rock salt SnTe (Fm-3m) by LDA => mean coefficient of linear thermal expansion at room temperature 17.03 10⁻⁶/K, Gruneisen gamma at room temperature 2.024, constant-pressure heat capacity (Cp) at room temperature 50.68 J/(mol K), S at 298.15 K 98.44 J/(mol K); vs experimental value: linear thermal expansion coefficient 20.8 10⁻⁶/K (300 K), heat capacity 51.5 J/(mol K) (298.15 K), standard entropy 101.3 J/(mol K) (298 K)